Simulation summary

Q: What does DFT-HSE06 give for C$_{6}$H$_{18}$N$_{2}$O$_{10}$Te$_{2}$V$_{2}$ (P2$_{1}$/c, no. 14)?
A: The theoretical E$_{g}$ is 4.30 eV.

Task: estimate the DFT-HSE06 result for Pb$_{2}$FeRuO$_{6}$ (R3, no. 146).
Answer: theoretical E$_{g}$ 1.77 eV

Q: What does DFT-r2SCAN give for the (10$\bar{1}$2) facet of ordered W$_{0.5}$Mo$_{1.5}$N$_{3}$ (P6$_{3}$/mcm, no. 193)?
A: The electron work function is 4.66 eV.

Q: What does PBEsol+DMFT give for GeTiTe$_{3}$ (R$\bar{3}$, no. 148)?
A: The maximum dynamically screened moment of a d shell in the paramagnetic state is 0.534 Bohr magnetons, the largest unscreened (instantaneous) d-shell local moment is 1.610 Bohr magnetons and the effective mass enhancement is 1.542.

Q: What does r²SCAN+rVV10 give for PuSeBr (Pmmn, no. 59)?
A: The distance to the convex hull is 50 meV per atom, the cohesive energy is 4.51 eV/atom, the ρ$_{calc}$ is 6.92 g/cm3 and the formation energy E$_{f}$ calculated with spin–orbit coupling (SOC) is -1.853 eV/atom.

Task: estimate the RPBE result for Heusler Ru$_{2}$MnSi.
Answer: lattice parameter a 5.944 Å
When it is measured, a = 5.887 Å (powder).

Q: What does DFT-PBEsol give for Ti4N (Cmce)?
A: The theoretical E$_{g}$ is 0.00 eV.

Task: estimate the DFT-r2SCAN result for GdIrIn (P$\bar{6}$2m, no. 189).
Answer: compression modulus 117 GPa

Q: What does optB88-vdW give for IrSbAs (P21/c) (remark: doubtful: it includes the strain energy of another functional's geometry)?
A: The enthalpy of formation is -0.30 eV/atom.

Q: What does r²SCAN+rVV10 give for the (110) surface of GaAl4Sb5 (Imm2) (ending in half a plane of Ga over Sb, from the bulk band edges)?
A: The surface ionization potential is 4.89 eV.

Q: What does DFT-PBEsol give for Mo$_{2}$CoB$_{2}$ (Immm, no. 71) ((001) biaxial strain, ε = +1%) (remark: without LO-TO splitting)?
A: The maximum zone-center phonon frequency (no LO-TO splitting) is 621 cm⁻¹.

Q: What does DFT-r2SCAN give for CuIn4SnS8 (R3m)?
A: The compression modulus is 72 GPa.